{"compound": "ZrTaSTe₃", "space_group": "P3m1", "method": "rev-vdW-DF2", "ΔHf [eV per atom]": -0.8}
{"compound": "Cu3Au-type Mn₃Sb", "method": "LDA+SOC", "net magnetization [Bohr magnetons per atom]": 2.1}
{"compound": "Ga3W2Mo2Se11", "space_group": "C2", "method": "DD-r2SCANH with spin-orbit coupling", "offset of the lowest direct gap above the band gap computed with DD-r²SCANH [eV]": 0.08}
{"compound": "Ca2AlO3Cl", "space_group": "P4/nmm", "method": "r2SCAN+rVV10", "electron band mass [mₑ]": 0.80}
{"compound": "Ba2Sr2Ca3", "space_group": "R-3m", "method": "r²SCAN", "stiffness matrix element C11 [GPa]": 26.4, "stiffness matrix element C12 [GPa]": 6.4, "stiffness matrix element C13 [GPa]": 3.0, "stiffness matrix element C33 [GPa]": 31.7, "stiffness matrix element C44 [GPa]": 5.0, "stiffness matrix element C14 [GPa]": 4.5}
{"compound": "Zr3N4", "space_group": "R-3m", "method": "HSE", "calculated bandgap energy [eV]": 2.0, "lab value": "Zr3N4 (phase not stated): band gap = 2.2 eV (approximate value)"}
{"compound": "FeB (iron boride)", "space_group": "Cmcm", "system": "uniaxially strained by +1% along [010]", "method": "DFT-LDA", "net magnetization [Bohr magnetons per atom]": 0.5, "lab value": "unstrained FeB (Pnma): saturation moment per atom = 0.549 μB (powder, magnetometry)"}
{"compound": "intermetallic SrRh₂Ga₉", "space_group": "P6/mmm", "method": "r²SCAN", "Sr 4d contribution to N(EF) in states per eV per Sr atom": 0.15, "Rh 4d contribution to N(EF) in states per eV per Rh atom": 0.13, "Ga 4s contribution to N(EF) in states per eV per Ga atom": 0.022, "Ga 4p contribution to N(EF) in states per eV per Ga atom": 0.11}